DFT results

Tl2AgNbS4 in Fddd was studied in r2SCAN+rVV10, where its electron density of states mass equals 1.6 m_e, its effective density of conduction states at 300 K equals 5.1e+19 per cm³, its distance to the next conduction band equals 0.10 eV, its hole mass equals 0.86 m_e, its hole density of states mass equals 1.4 m_e and its effective density of valence states at 300 K equals 4.2e+19 per cm³. Within r²SCAN, YIr2GeP in I4mm is found to have a density of 11.60 g/cm³, a mean distance to the nearest neighbour of 2.509 Å, a lattice constant a of 4.041 Å, a lattice constant c of 10.11 Å and a mean distance from the Ir site to its 4 nearest neighbours of 2.427 Å. Within r²SCAN, Sc6CN2 in C2/m is found to have a mean interband ε2 from 800 to 2500 nm of 16. Within r2SCAN with HSE06 band edges, O vacancy in LiScO2 in I41/amd (in the growth that favours it most) (remark: further charges may be stable) is found to have a formation energy with Fermi level at valence band top (charge +2) of -6.84 eV, a formation energy with Fermi level at valence band top (charge +1) of -3.60 eV and a formation energy with Fermi level at valence band top (charge 0) of 0.68 eV. Neutral H at an interstitial site in TlMnSbI6 in P312 (simulation box of 27 atoms) was studied in HSE, where its calculated widest gap near the Fermi level equals 2.315 eV, its calculated gap between filled and empty levels equals 2.315 eV, its net spin moment of the cell equals 14 μB and its largest spin moment on one atom equals 4.691 μB. Within MACE-MPA-0+D3(BJ) (machine-learned potential), C10H4Cl4N2O2 in C2/c (at 1.5 GPa) is found to have a volume of 12.7 Å³ per atom. Experiment gives C10H4Cl4N2O2 (C2/c) at ambient pressure a volume of 13.57 Å³/atom (173 K, diffraction). The 99Ru nuclear gamma resonance (NGR) spectrum of ruthenium tetraphosphide (RuP4) in C2/c was studied in r²SCAN, where its mean isomer shift against Ru metal equals -0.27 mm/s. SrRh2Al10 in Cmcm was studied in r²SCAN, where its shear modulus equals 77.3 GPa, its Young's modulus equals 188 GPa, its Poisson ratio equals 0.22, its density equals 4.35 g/cm³, its hydrostatic bulk modulus equals 110 GPa and its universal anisotropy index equals 0.02. The (110) face of half-Heusler ScNiSb in F-43m (ScNiSb-terminated, with ScNiSb beneath, from the bulk band edges) was studied in HSE, where its surface electron affinity equals 3.54 eV. Neutral antisite As on the Pd sublattice (11-fold site) in ZrPd5As in P4/mmm (pure-element reservoirs, 28-atom supercell) was studied in r²SCAN, where its formation energy equals 1.82 eV. Within r²SCAN, CoSn in P6_3/mmc is found to have a formation energy of 0.09 eV per atom. Experimentally, CoSn (P6/mmm) has a formation enthalpy of -7 kcal/mol (298 K). amorphous Fe70B15Cr15 was studied in r²SCAN (remark: a learned potential made the glass), where its harmonic heat capacity (100 K) equals 0.240 J/(g K), its harmonic heat capacity (150 K) equals 0.339 J/(g K), its harmonic heat capacity (200 K) equals 0.395 J/(g K), its harmonic heat capacity (250 K) equals 0.429 J/(g K), its harmonic heat capacity (300 K) equals 0.450 J/(g K) and its harmonic heat capacity (400 K) equals 0.475 J/(g K). Within mTASK, a (100) thin film of Y2HfGa2 (approximately 14 Å thick, indexed in the unit cell of the ordered structure) is found to have a work function of 2.74 eV. Sn2TeS6 in P-31m was studied in r2SCAN+rVV10, where its elastic constant (C11) equals 114 GPa, its elastic constant (C12) equals 36.6 GPa, its elastic constant (C13) equals 11.2 GPa, its elastic constant (C33) equals 27.4 GPa, its elastic constant (C44) equals 8.5 GPa and its elastic constant (C15) equals 3.6 GPa. BaCaTi2O6 in Amm2 was studied in r²SCAN, where its electron Frohlich coupling equals 2.45, its electron polaron binding equals 196 meV, its electron polaron mass equals 1.7 m_e, its hole Frohlich coupling equals 3.21, its hole polaron binding equals 259 meV and its hole polaron mass equals 4.3 m_e. Within r2SCAN with HSE06 band edges, Te vacancy in Ba4Nb2TeO12 in R3m is found to have an emission width at 300 K (hole capture at charge -2) of 0.74 eV. Within r2SCAN with HSE06 band edges, a Ca monovacancy in calcium carbodiimide (CaCN2) in R-3m is found to have a unpaired electrons (charge 0) of 0.00, a unpaired electrons (charge -1) of 1 and a unpaired electrons (charge -2) of 0.00. Within r2SCAN+rVV10, ScInSnF6 in P3m1 is found to have a gap slope with pressure of -222 meV/GPa, a calculated gap slope with log volume of 3.75 eV, a calculated least direct gap slope with log volume of 2.51 eV and a hydrostatic bulk modulus of 16.9 GPa. Within GGA-PBEsol, CaGa2SiN4 in I-42m is found to have a lowest optical phonon at the zone centre (negative if imaginary) of 191.9 cm⁻¹. Within PBEsol0+SOC, ordered In0.4Ga0.6As0.2Sb0.8 in Imm2 is found to have a calculated band gap of 0.53 eV. Within r2SCAN+rVV10 shifted to the HSE06 gap, C17H13NO4 in P2_1 is found to have a refractive index at long wavelengths of 1.87, an electronic permittivity of 3.50, a refractive index at 589 nm of 1.96, a birefringence at long wavelengths of 0.417, a birefringence at 589 nm of 0.511 and a Abbe number of 11. Within r²SCAN, YScAu in Pnma is found to have a unscreened plasma energy of free electrons of 2.13 eV, a least unscreened plasma energy over polarisations of 1.76 eV, a lowest plasmon of 12.35 eV, a plasmonic quality −ε1/ε2 at 633 nm of 0.11, a sunlight absorbed by an opaque piece of 49 % and a daylight through a 10 nm film of 34 %. Fe3Ni4Pd in Pmma was studied in r²SCAN, where its nearest neighbours (Ni–Ni) equals 2.47 Å, its nearest neighbours (Fe–Ni) equals 2.49 Å and its nearest neighbours (Ni–Pd) equals 2.55 Å. TiIr2Ga2 in Pmmn was studied in r²SCAN, where its states at the Fermi level equals 0.42 per eV per atom. KCuSe3 in C2/c was studied in r2SCAN+rVV10, where its formation energy equals -0.52 eV per atom. ScMg4Cu5 in P4/mmm was studied in r²SCAN, where its shear modulus equals 42.6 GPa, its Young's modulus equals 108 GPa, its Poisson ratio equals 0.27, its density equals 4.89 g/cm³, its hydrostatic bulk modulus equals 78.0 GPa and its universal anisotropy index equals 1.4. zinc metagermanate ilmenite was studied in GW (G₀W₀@HSE06), where its calculated smallest direct gap equals 5.489 eV. Within r2SCAN+rVV10, amorphous Zr0.9Al0.1O1.3N0.433 (remark: a learned potential made the glass) is found to have a density of 5.39 g/cm³. Within r2SCAN+rVV10 with HSE06 band edges, a Se interstitial in ordered Hg0.5Zn0.5Se in Pna2_1 (under the most favorable growth conditions for the defect) is found to have a formation energy with Fermi level in mid gap of 1.53 eV. CmAsO3 in P2_1/m was studied in r2SCAN shifted to the HSE06 gap, where its refractive index at long wavelengths equals 2.17, its electronic permittivity equals 4.73, its refractive index at 589 nm equals 2.23, its birefringence at long wavelengths equals 0.041, its birefringence at 589 nm equals 0.045 and its Abbe number equals 28. CsRbNbCl4Br2 in I-4m2 was studied in r²SCAN, where its lattice constant a equals 7.369 Å, its lattice constant c equals 10.37 Å, its density equals 3.616 g/cm³, its mean distance to the nearest neighbour equals 2.734 Å, its shortest distance from Cs to its first shell of neighbours equals 3.680 Å and its longest distance from Cs to its first shell of neighbours equals 3.685 Å. RuTaO4 in I4_1md was studied in r²SCAN, where its bulk over shear modulus equals 2.54, its longitudinal sound speed equals 6.72 km/s, its transverse sound speed equals 3.41 km/s, its mean sound speed equals 3.83 km/s, its Debye temperature equals 509 K and its minimum lattice thermal conductivity equals 1.5 W/(m K).